DFT results

When Be2PoTe (I-42d, no. 122) is calculated with r2SCAN+rVV10, the volume per atom is 23.6 Å³ per atom. We ran r2SCAN fit to orders, Monte Carlo on KCrTe2 (Fd-3m, no. 227) (transition: Curie) and found that its Curie point from a fit to magnetic orderings is 378 K. When MgNiIrGa (F-43m, no. 216) is calculated with r2SCAN meta-GGA, the mass density is 10.65 g/cc, the cohesive energy is 4.50 eV/atom and the density of states at the Fermi level is 0.32 per eV per atom. When Lu3GaZr2F20 (C2, no. 5) is calculated with r2SCAN meta-GGA, the mass density is 4.95 g/cc, the decomposition energy (negative if stable) is 39 meV/atom and the cohesive energy is 5.71 eV/atom. We ran vdW-DF-cx on CuIr (P4/mmm) and found that its ρλ product along [001] is 5.437 10⁻¹⁶ Ω m². When SrBe2As2 (P-3m1) is calculated with r2SCAN+rVV10, the mass density is 4.48 g/cc, the decomposition energy (negative if stable) is 17 meV/atom and the cohesive energy is 3.90 eV/atom. When Sn2GePb (Pmm2) is calculated with PET-MAD-S 1.6 (machine-learned potential), the E_form is 0.11 eV/atom. We ran r2SCAN meta-GGA on Sr2ScNbO6 (P2_1/c, no. 14) and found that its mass density is 5.19 g/cc, its decomposition energy (negative if stable) is -64 meV/atom and its cohesive energy is 6.53 eV/atom. When sodium hexafluoroantimonate (Fm-3m, no. 225) is calculated with DFT (PBEsol), the lowest q = 0 optical phonon frequency ν_opt (minus sign if imaginary) is -26.00 cm-1. When CdMnOF2 (Cc) is calculated with a learned potential, quasi-harmonic to first order, on a structure that the potential relaxed and DFT didn't, the αL (directional avg., 300 K, ML potential) is 8.2 ppm/°C, the MLIP-predicted mean CLTE, 300 K to 1000 K is 9.5 ppm/°C, the average Grüneisen parameter at 300 K from a machine-learning potential is 0.75 and the thermal pressure coefficient αK_T at 300 K (MLIP) is 1.96 MPa/K. When LiSc3Mg3Ga2 (P-62m, no. 189) is calculated with DFT (PBE), the calculated bandgap energy is 0.00 eV. We ran r2SCAN meta-GGA on Ba2CdAs2 (I4/mmm, no. 139) and found that its volume per atom is 38.3 Å³ per atom. In the lab, Ba2CdAs2 (Cmc21) shows a volume of 32.18 Å³/atom (150 K, diffraction). We ran a learned potential, quasi-harmonic to first order, on a structure that the potential relaxed and DFT didn't on LaCo6Ni6B6 (R-3m, no. 166) and found that its αL (directional avg., 300 K, ML potential) is 8.0 ppm/°C, its MLIP-predicted mean CLTE, 300 K to 1000 K is 9.3 ppm/°C, its average Grüneisen parameter at 300 K from a machine-learning potential is 1.47, its thermal pressure coefficient αK_T at 300 K (MLIP) is 4.94 MPa/K, its αa(300 K) from a machine-learned interatomic potential is 8.5 ppm/°C and its αb (300 K, MLIP) is 8.5 ppm/°C. When Cs3BiF6 (Fm-3m, no. 225) is calculated with r2SCAN meta-GGA, the high-frequency dielectric constant ε∞ is 2.27, the lowest zone-centre optical mode frequency is -88 cm-1 and the max. Gamma-point phonon frequency (incl. LO/TO splitting) is 468 cm-1. When Hf2ZrSe3Te3 (P3m1, no. 156) ((0001) in-plane biaxial strain of -1%) is calculated with r2SCAN+rVV10, the average DOS within approximately ±0.2 eV of the Fermi level is 0.199 states/eV per atom. We ran PBE+D3(BJ) on 2H-SnS2 (P-3m1) (at 1.5 GPa) and found that its polycrystalline shear modulus in the Voigt-Reuss-Hill approximation is 28.15 GPa, its E_VRH is 70.83 GPa, its stiffness matrix element C11 is 138.1 GPa, its stiffness matrix element C12 is 39.52 GPa and its stiffness matrix element C13 is 24.77 GPa.